First-principles data

## monoclinic Li₂Mn₃GaO₈ (C2/m)
r²SCAN+U results
bulk modulus B0: 137 GPa

## cubic Si₂₀C₃ (Pm3̄n)
r2SCAN meta-GGA results
bulk modulus B0: 96 GPa

## monoclinic Ba₂Ti₁₃O₂₂ (Cc)
r²SCAN+U results
bulk modulus B0: 156 GPa

## GaSe (P-6m2)
r²SCAN+rVV10 results
bulk modulus B0: 32 GPa
expt.: bulk modulus = 28.6 GPa (the Reuss average, which is a lower bound, from measured elastic constants)